DFT results

We ran r2SCAN with HSE06 band edges on the O$_\text{i}$ defect in B-tantalum(V) oxide (under the most favorable growth conditions for the defect) and found that its formation energy with the Fermi level at midgap is 3.00 eV.

When AgTeBr (P2$_1$/m, monoclinic) is calculated with r2SCAN + spin-orbit coupling, the spin-splitting energy ΔE (VB) is 0.00 meV, the linear spin-splitting coefficient for holes is 0.00 eV Å, the conduction-electron spin splitting is 0.00 meV and the spin-splitting coefficient α$_{CB}$ is 0.00 eV Å.

We ran DFT (r2SCAN) on MoRh (P-6m2, hexagonal) and found that its c$_{13}$ is 180.8 GPa, its c$_{33}$ is 519.1 GPa, its c$_{44}$ is 131.6 GPa, its ν$_H$ is 0.326, its longitudinal acoustic velocity (polycrystalline average) is 6.169 km s⁻¹ and its polycrystalline transverse sound velocity is 3.132 km s⁻¹.

We ran r2SCAN+rVV10 on MgBePb$_2$As$_4$ (I-4, tetragonal) and found that its volume per atom is 25.8 Å³ per atom.

We ran DFT (r2SCAN) on Ba$_3$In$_2$GeSi (Imm2, orthorhombic) and found that its B$_0$ is 35 GPa.

When Sr3Cu4Ge4 (Immm) is calculated with DFT (r2SCAN), the number of electrons in occupied 3d states per Cu atom is 9.7, the occupied Cu 3d band center relative to the Fermi level is -3.11 eV, the number of electrons in occupied 4s states per Ge atom is 1.6, the occupied Ge 4s band center relative to the Fermi level is -8.46 eV, the number of electrons in occupied 4p states per Ge atom is 3.6 and the occupied Ge 4p band center relative to the Fermi level is -2.36 eV.

When CoIr$_5$ (Amm2, orthorhombic) is calculated with DFT (r2SCAN), the elastic modulus c$_{11}$ is 612 GPa, the elastic modulus c$_{12}$ is 212 GPa, the elastic modulus c$_{13}$ is 232 GPa, the elastic modulus c$_{22}$ is 610 GPa, the elastic modulus c$_{23}$ is 204 GPa and the elastic modulus c$_{33}$ is 557 GPa.

We ran vdW-DF on K$_3$H$_2$F (I4/mmm, tetragonal) and found that its minimum optical phonon frequency ω$_{min}$ at the Γ point (imaginary modes negative) is 79.84 cm^-1.

When Cu2AgZn (Pmmn) is calculated with DFT (r2SCAN), the number of electrons in occupied 3d states per Cu atom is 9.8, the occupied Cu 3d band center relative to the Fermi level is -2.95 eV, the number of electrons in occupied 4d states per Ag atom is 9.8, the occupied Ag 4d band center relative to the Fermi level is -5.45 eV, the number of electrons in occupied 3d states per Zn atom is 10 and the occupied Zn 3d band center relative to the Fermi level is -7.69 eV.

When Rb2CdH4 (Pnma) is calculated with DFT (r2SCAN), the a-axis electron effective mass is 0.54 m_0, the electron m* (∥ b) is 0.57 m_0 and the electron effective mass along [001] is 1.9 m_0.

When CaMnGe (P4/nmm, tetragonal) is calculated with DFT (r2SCAN), the largest local moment is 3.91 Bohr magnetons, the J$_s$ is 0.00 T and the E(lowest non-FM order) − E(FM) is -322 meV per magnetic atom. Experimentally, it has an ordered moment of 3.34 μB (powder, for Mn, neutron diffraction).

We ran rev-vdW-DF2 on a ScHfSn(100) slab (P4/nmm, tetragonal) (t$_{film}$ = 12.5 Å) and found that its calculated electronic band gap is 0.00 eV.

We ran DFT (r2SCAN) on Ca2V2O7 (P-1) and found that its volume per atom is 13.1 Å³ per atom.

When the junction between Ba$_x$Pb$_{1-x}$TiO$_3$ (x = 0.5) and NaNbO$_3$ (substrate: KTaO$_3$(001)) is calculated with a dielectric-dependent hybrid + spin-orbit coupling (remark: this method failed a lab check: barrier for electrons), the conduction band discontinuity ΔE$_c$ (positive if higher in NaNbO$_3$) is -0.126 eV.

We ran rVV10 on α-PbO (P4/nmm) and found that its volume per atom is 20.8 Å³ per atom. When PbO (P4/nmm) is measured, the volume is 19.88 Å³/atom (300 K, diffraction).

When tetragonal tungsten bronze BNN (P4bm, tetragonal) is calculated with hybrid DFT (HSE06), the calculated electronic band gap is 4.02 eV. When NaBa2Nb5O15 (Cmm2) is measured, the band gap is 3.47 eV (single crystal, indirect, undoped polydomain crystal, grown from Na-poor composition, optical absorption).